DFT results

Task: estimate the HSE06 result for rhombohedral LaAlO3 [R-3c, #167] (temperature: 300, grain: 20).
Answer: lattice thermal conductivity along c at 300 K by the Boltzmann equation in HSE06 10.56 W/(m K)
As measured, it has a thermal conductivity of 9 W/(m K) (295 K).

Q: What does HSE06 give for cristobalite-type BAsO4 (temperature: 300)?
A: The lattice thermal conductivity along c at 300 K by the Boltzmann equation in HSE06 is 35.18 W/(m K).

Q: What does HSE06 give for RuAs4 [C2/m] (temperature: 300)?
A: The lattice thermal conductivity along c at 300 K by the Boltzmann equation in HSE06 is 23.64 W/(m K).

Task: estimate the HSE06+D3 result for MoTeS [P-3m1, #164] (temperature: 300).
Answer: lattice thermal conductivity along c at 300 K by the Boltzmann equation in HSE06 3.77 W/(m K)